With DFT (r2SCAN), we obtain for cubic HfFe$_{4}$Cu (space group F-43m) a mean Bader charge (Hf) of 1.53 e, a mean Bader charge (Fe) of -0.31 e and a mean Bader charge (Cu) of -0.28 e. Calculations on La2Mo2N5 (space group P4/mmm) with DFT (r2SCAN) yield a states at the Fermi level of 0.24 per eV per atom. With r²SCAN+rVV10, we obtain for monoclinic BiGa$_{3}$O$_{6}$ (space group C2/c) a volume of 11.9 Å³ per atom. Calculations on Ni3InSn2 (space group P6/mmm) with DFT-PBEsol yield a bulk modulus of 127 GPa. With DFT (r2SCAN), we obtain for monoclinic BiGeF$_{7}$ (space group P2$_{1}$) an electrons per atom (filled shells, Ge 4p) of 0.7, a band centre from the valence band top (filled shells, Ge 4p) of -4.58 eV, an electrons per atom (filled shells, F 2p) of 5.6 and a band centre from the valence band top (filled shells, F 2p) of -2.43 eV. Calculations on monoclinic Li$_{3}$Al$_{2}$CrO$_{6}$ (space group C2/m) with Boltzmann equation in r²SCAN+U (remark: without scattering by spins) yield a ratio of the best direction's lattice thermal conductivity to the worst's at 300 K by the Boltzmann equation in r2SCAN+U of 2.38, a lattice thermal conductivity in r2SCAN+U at 300 K in the worst direction of 7.70 W/(m K) and a mean lattice thermal conductivity at 300 K by the Boltzmann equation in r2SCAN+U of 14.36 W/(m K). With DFT (r2SCAN), we obtain for a NbCrN/Ge(111) Schottky contact an interface energy of 0.17 J/m². With r²SCAN+rVV10, we obtain for the (10-10) surface of NiAuBi2 (space group P-3m1) (no spin) a surface energy of 0.79 J/m². Calculations on monoclinic Rb$_{2}$HoBiSe$_{4}$ (space group P2/m) with r²SCAN+rVV10 yield an electron density of states mass of 0.48 m_e, an effective density of conduction states at 300 K of 8.3e+18 per cm³, a distance to the next conduction band of 0.64 eV, a hole mass of 0.89 m_e, a hole density of states mass of 1.8 m_e and an effective density of valence states at 300 K of 6.3e+19 per cm³. With DFT (r2SCAN), we obtain for trigonal CuScS$_{2}$ (space group P3m1) an electron density of states mass of 2.2 m_e, an effective density of conduction states at 300 K of 8.3e+19 per cm³, a distance to the next conduction band of 1.48 eV, a hole mass of 0.81 m_e, a hole density of states mass of 1.3 m_e and an effective density of valence states at 300 K of 3.9e+19 per cm³. Calculations on a monoclinic Al$_{2}$O$_{3}$(100)/cubic UO$_{3}$(100) stack with r²SCAN+rVV10 with HSE06 band edges yield a valence offset (film less substrate) of 0.593 eV and a conduction offset (film less substrate) of 4.89 eV. With r²SCAN+rVV10, we obtain for Sr3Ce2UP6 (space group C2/m) a states at Fermi level with spin-orbit coupling of 0.89 per eV per atom. With r²SCAN+rVV10 with HSE06 band edges, we obtain for tin at the bismuth position (SnBi) in rhombohedral BiScTe$_{3}$ (space group R3m) a transition level above valence band (0/-1) of 0.01 eV and a transition level below conduction band (0/-1) of 1.28 eV. Calculations on rhombohedral tellurium (space group R-3m) with r²SCAN+rVV10 yield a theoretical least direct gap of 0.33 eV and a theoretical band gap with spin-orbit coupling of 0.07 eV. When Te (P3121) is measured, the band gap is 0.33 eV. When Te (P3221) is measured, the band gap is 0.33 eV. Calculations on the tetragonal LaYO$_{2}$Te(001) surface (space group I4mm) with DFT (r2SCAN) (remark: may be polar) yield a surface energy of 1.51 J/m². Calculations on the (101) surface of BaAl2Ge2 (space group I4/mmm) (8.1 Å film) with DFT (LDA) yield a density of states within about 0.2 eV of the Fermi level of 0.345 states/eV per atom. With r²SCAN+rVV10, we obtain for the tetragonal Y$_{2}$Bi$_{3}$Te(001) surface (space group P4/nmm) (alternative termination) a surface energy of 0.73 J/m². With r²SCAN+U, we obtain for monoclinic NiMnP$_{2}$O$_{7}$ (space group C2) an energy above hull of 0.0 meV/atom and a density of 3.97 g/cm³. Calculations on tetragonal Cu$_{3}$ZnAl$_{2}$ (space group P4/mmm) with DFT-PBEsol yield a resistivity times mean free path, ρλ (along c) of 13.74 10⁻¹⁶ Ω m². Calculations on tellurium at the chlorine position (TeCl) in rhombohedral yttrium oxide chloride (space group R-3m) (substituted fraction x = 1/8) with r²SCAN+D3(BJ) yield a net spin moment of the cell of 1 μB. With DFT (r2SCAN), we obtain for monoclinic Sr$_{2}$CmRuO$_{6}$ (space group P2$_{1}$/c) a nearest neighbours (Ru–O) of 1.96 Å, a nearest neighbours (Cm–O) of 2.28 Å and a nearest neighbours (Sr–O) of 2.53 Å. Calculations on HfV3P2 (space group I4mm) with DFT (LDA) yield a density of states within about 0.2 eV of the Fermi level of 0.824 states/eV per atom. With hybrid DFT (HSE06), we obtain for the (100) surface of Zr4NiCu (space group I422) (13.1 Å film) a work function of 3.11 eV. With DFT (r2SCAN), we obtain for YPd5Ga (space group P4/mmm) a states at the Fermi level of 0.29 per eV per atom. With PET-MAD-S 1.6 (machine-learned potential), we obtain for Zr substituting for Ca in CaYS2 (space group P63/mmc) (1 in 8) a substitution energy of 1.41 eV. With DFT (r2SCAN), we obtain for orthorhombic dimercury(I) monofluorophosphate (space group Ibam) a static dielectric constant of 9.3. Calculations on the trigonal LaScNi$_{2}$Si$_{2}$(11-20) surface (space group P-3m1) (t$_{film}$ = 8.2 Å) with hybrid DFT (HSE06) (remark: doubtful: it includes the strain energy of another functional's geometry) yield a surface energy of 1.61 J/m². With DFT (r2SCAN), we obtain for orthorhombic Ce$_{2}$CuMnS$_{5}$ (space group Cmc2$_{1}$) a formation energy of -1.64 eV per atom. Calculations on O vacancy in LaNbO4 (space group I41/a) with r²SCAN with HSE06 band edges yield a unpaired electrons (charge +2) of 0.00, a unpaired electrons (charge +1) of 1, a unpaired electrons (charge 0) of 0.00 and a unpaired electrons (charge -1) of 1. Calculations on BaAu6Ge (space group R-3m) with WC (remark: doubtful: it includes the strain energy of another functional's geometry) yield a formation energy of -0.17 eV per atom. With DFT (LDA), we obtain for FeGa2Al6 (space group P-62m) (spins parallel) a density of states within about 0.4 eV of the Fermi level of 0.357 states/eV per atom, a spin polarisation near the Fermi level of -0.24 % and a largest spin moment on one atom of 0.330 μB. Calculations on monoclinic Ta$_{5}$Nb$_{4}$Rh$_{2}$ (space group C2/m) with DFT (r2SCAN) yield a formation energy of -0.22 eV per atom.